| Compound | Symmetry | Method | Remark | Result | experiment |
|---|---|---|---|---|---|
| Re2AlGaSi2 | #119 | TASK | doubtful | hole eff. mass (directional harmonic avg.) 0.255 m_e | - |
| gamma-TeO2 | P212121 | r2SCAN meta-GGA | - | distance to the convex hull 0.0 meV atom⁻¹; cohesive energy Ec 3.71 eV/atom; density ρ 5.58 g/cm³; ΔEf with SOC -1.038 eV/atom | TeO2 (P41212): cohesive energy = 241.8 kcal/mol, formation enthalpy = -77.69 kcal/mol, or -1.123 eV/atom (298 K); TeO2 (phase not stated): density = 5.91 g/cm³ (one of two forms listed, form not named) |
| perovskite europium titanate | #221 | DFT-LDA | - | rigidity modulus μ of the isotropic aggregate 114 GPa; orientation-averaged Young's modulus 290 GPa; ν_iso 0.271; elastic stiffness c11 403 GPa; elastic stiffness c12 115 GPa; elastic stiffness c13 115 GPa | Young's modulus = 280 GPa (from the resonant ultrasound elastic moduli of Li et al.), C11 = 307.2 GPa (cubic perovskite, single crystal, 288 K, resonant ultrasound spectroscopy), C12 = 107.1 GPa (at 288 K, by resonant ultrasound spectroscopy, on a single crystal) |
| Li2Sr8B20O36(B2O5)(OH)2 | #2 | r2SCAN meta-GGA | - | conduction-band effective mass 1.00 m_e | - |